formula	symmetry	system	observed	theory	remark	ω_max(Γ) [cm-1]
CaAlSi	Cmcm	-	-	PET-OMat-S (machine-learned potential)	without LO-TO splitting	316
Sn4Si3C	P3m1	-	-	hybrid DFT (HSE06)	without LO-TO splitting	558
MgHg2SeTe2	Immm	-	-	SevenNet-0 (machine-learned potential)	without LO-TO splitting	175
Ag2HgSiSe3Te	Cm	biaxial ε_∥ = +0.75%, (001) plane	-	PET-OMat-S (machine-learned potential)	without LO-TO splitting	368
Ag3RhF6	C2/m	-	-	DFT (r2SCAN)	without LO-TO splitting	515
Cs2K2ZnP2	R-3m	-	-	SOGGA	without LO-TO splitting	412
Ca2LaTaO6	R-3	-	-	DFT (r2SCAN)	without LO-TO splitting	764
CaGeN	P4/nmm	+1% uniaxial strain parallel to [001]	-	hybrid DFT (HSE06)	without LO-TO splitting	745
epsilon-indium(II) selenide	-	strained +1.12% in shear between [1-100] and [0001]	unstrained InSe (P-6m2): highest zone-centre phonon = 226 cm⁻¹ (Raman scattering)	rVV10	without LO-TO splitting	211
Ti2AlSn	I-4m2	-	-	optPBE-vdW	without LO-TO splitting	298
Pt5PdCu6	P2/m	-	-	MACE-MPA-0 (machine-learned potential)	without LO-TO splitting	209
CaMnTeO6	P312	-	-	r2SCAN+U	without LO-TO splitting	701